{"formula": "Ba4N7", "sg": "No. 2", "xc": "r2SCAN+rVV10", "largest atomic moment [μB]": 0.21, "magnetisation [T]": 0.00, "size of the spin polarisation at Fermi level [%]": 0.0, "lead of parallel spins over the best other order [meV per magnetic atom]": -17.1}
{"formula": "Ca2Mn2SbAs3", "sg": "No. 31", "xc": "r2SCAN+rVV10", "largest atomic moment [μB]": 3.85, "magnetisation [T]": 0.00, "size of the spin polarisation at Fermi level [%]": 0.0, "lead of parallel spins over the best other order [meV per magnetic atom]": -454}
{"formula": "ordered PtS0.25Se1.75", "sg": "No. 6", "case": "two-dimensional (2D) nanosheet, 1 monolayer", "xc": "PBE+D3(BJ)", "cleavage energy [J/m²]": 0.63}
{"formula": "ordered Sc0.5In0.5N", "sg": "No. 166", "xc": "PBEsol on HSE06 bands with spin–orbit coupling", "remark": "doubtful", "electron mobility at 300 K (mean over directions) [cm²/(V s)]": 109.4, "electron mobility at 300 K (in the basal plane) [cm²/(V s)]": 106.2, "electron mobility at 300 K (along c) [cm²/(V s)]": 115.9, "hole mobility at 300 K (mean over directions) [cm²/(V s)]": 149.1, "hole mobility at 300 K (in the basal plane) [cm²/(V s)]": 184.2, "hole mobility at 300 K (along c) [cm²/(V s)]": 78.78}
{"formula": "zinc blende AlN", "xc": "PET-OMAD-S (machine-learned potential)", "remark": "without LO-TO splitting", "top optical phonon [cm⁻¹]": 646, "experimental value": "AlN (F-43m): highest zone-centre phonon = 646 cm⁻¹ (film, infrared spectroscopic ellipsometry)"}
{"formula": "ZnHfO3", "sg": "No. 161", "xc": "r2SCANh", "energy of formation [eV per atom]": -2.90}
{"formula": "V4CN3", "sg": "Pm-3m", "case": "no spin", "xc": "r²SCAN", "energy of formation [eV per atom]": -1.00}
{"formula": "ScInYN3", "sg": "No. 156", "xc": "PBEsol0", "computed smallest direct gap [eV]": 3.854}
{"formula": "SnNbS2", "sg": "No. 187", "xc": "GGA-PBEsol", "net moment [μB per atom]": 0.00}
{"formula": "ordered In0.5Ga0.5N", "sg": "No. 166", "xc": "GFN1-xTB (tight binding)", "volume [Å³ per atom]": 12.6}
{"formula": "K3NaMo2O8", "sg": "No. 15", "xc": "DD-r2SCANH with spin-orbit coupling", "computed band gap [eV]": 8.18}
{"formula": "ThCr2Si2-type BaCu2S2", "xc": "a learned potential, on slabs that it relaxed and DFT didn't", "mean surface energy of the equilibrium shape, from slabs that a learned potential relaxed and DFT didn't [J/m²]": 0.64, "share of the equilibrium shape on its main form of face, from slabs that a learned potential relaxed and DFT didn't [%]": 56, "flatness of the equilibrium shape, from slabs that a learned potential relaxed and DFT didn't": 1.06, "elongation of the equilibrium shape, from slabs that a learned potential relaxed and DFT didn't": 1, "sphericity of the equilibrium shape, from slabs that a learned potential relaxed and DFT didn't": 0.93}
{"formula": "Mn3Bi2", "sg": "Ibam", "xc": "PBE with spin-orbit coupling in second variation", "orbital moment of the most magnetic atom in PBE [μB]": 0.090}
{"formula": "FeF4", "sg": "No. 2", "xc": "GGA-PBE", "energy of formation [eV per atom]": -1.91}
{"formula": "GeBrCl", "sg": "No. 62", "xc": "r2SCAN+rVV10", "volume [Å³ per atom]": 26.6}
{"formula": "Na4MoO4(SO4)", "sg": "No. 22", "xc": "r²SCAN", "energy of formation [eV per atom]": -2.08}
{"formula": "LiVN2F4", "sg": "No. 82", "xc": "r²SCAN", "volume [Å³ per atom]": 13.1}
{"formula": "TiV2CN2", "sg": "No. 187", "xc": "SevenNet-0 (machine-learned potential)", "shear modulus (Hill average) [GPa]": 43.26, "Young's modulus (Hill average) [GPa]": 123.0, "elastic constant C11 [GPa]": 420.6, "elastic constant C12 [GPa]": 253.6, "elastic constant C13 [GPa]": 117.9, "elastic constant C33 [GPa]": 525.8}
{"formula": "BaCd2P2", "sg": "No. 139", "xc": "HSEsol", "computed least direct gap [eV]": 0.74, "density [g/cm³]": 5.88, "energy above competing phases [meV/atom]": 84, "experimental value": "BaCd2P2 (P-3m1): band gap = 1.46 eV (powder, photoluminescence)"}
{"formula": "Lu3Si5/Si interface at a doping concentration of 3 × 10²⁰ cm⁻³", "xc": "GGA-PBEsol", "Fermi level's depth in the slab's own bands [eV]": 0.017}
{"formula": "λ-WFe2", "xc": "r²SCAN", "density [g/cm³]": 12.68, "energy above competing phases [meV/atom]": 133, "cohesive energy [eV/atom]": 5.63, "states at Fermi level [per eV per atom]": 0.67}
{"formula": "K5I4", "sg": "No. 12", "xc": "r2SCAN+rVV10", "computed band gap [eV]": 0.00}
{"formula": "NaMnO2", "sg": "No. 123", "xc": "r2SCAN+U", "net moment [μB per atom]": 0.00}
{"formula": "SiO2", "sg": "No. 15", "case": "-1.5% (001) biaxial strain", "xc": "PBE+D3", "volume [Å³ per atom]": 13.8, "experimental value": "unstrained SiO2 (C2/c): volume = 17.22 Å³/atom (diffraction)"}